Calculated properties

compound; space group; lab value; functional; result
AgAlS2; Pna2_1; -; r2SCAN; "second-order elastic constant C11 91.8 GPa; second-order elastic constant C12 55.8 GPa; second-order elastic constant C13 50.6 GPa; second-order elastic constant C22 96.1 GPa; second-order elastic constant C23 53.6 GPa; second-order elastic constant C33 119 GPa"
Ca2Mo3O8; P-1; -; r²SCAN+U; "second-order elastic constant C11 200 GPa; second-order elastic constant C12 88.4 GPa; second-order elastic constant C13 84.2 GPa; second-order elastic constant C22 247 GPa; second-order elastic constant C23 81.8 GPa; second-order elastic constant C33 181 GPa"
Cs2AgBiCl6 double perovskite; Fm-3m; C11 42.8 GPa (single crystal, 293 K, Brillouin light scattering), C12 21.2 GPa (single crystal, 293 K, Brillouin light scattering), C44 8.55 GPa (single crystal, 293 K, Brillouin light scattering); r²SCAN+rVV10; "second-order elastic constant C11 54.2 GPa; second-order elastic constant C12 20.2 GPa; second-order elastic constant C44 9.2 GPa"
Er2NiSn6; Cmmm; -; r2SCAN; "second-order elastic constant C11 141 GPa; second-order elastic constant C12 37.8 GPa; second-order elastic constant C13 60.1 GPa; second-order elastic constant C22 112 GPa; second-order elastic constant C23 37.5 GPa; second-order elastic constant C33 125 GPa"
CaMnAl9; P6_3/mmc; -; r2SCAN; "second-order elastic constant C11 85.1 GPa; second-order elastic constant C12 74.0 GPa; second-order elastic constant C13 53.4 GPa; second-order elastic constant C33 146 GPa; second-order elastic constant C44 41.0 GPa"
BaCdV2O7; Pnma; -; r2SCAN; "second-order elastic constant C11 108 GPa; second-order elastic constant C12 56.9 GPa; second-order elastic constant C13 38.4 GPa; second-order elastic constant C22 124 GPa; second-order elastic constant C23 29.0 GPa; second-order elastic constant C33 74.7 GPa"
YScO3; P6_3cm; -; r2SCAN; "second-order elastic constant C11 250 GPa; second-order elastic constant C12 124 GPa; second-order elastic constant C13 107 GPa; second-order elastic constant C33 280 GPa; second-order elastic constant C44 87.4 GPa"
Ba2MgCu3Sn4; P-4m2; -; r2SCAN; "second-order elastic constant C11 92.3 GPa; second-order elastic constant C12 32.8 GPa; second-order elastic constant C13 42.2 GPa; second-order elastic constant C33 83.2 GPa; second-order elastic constant C44 38.2 GPa; second-order elastic constant C66 31.8 GPa"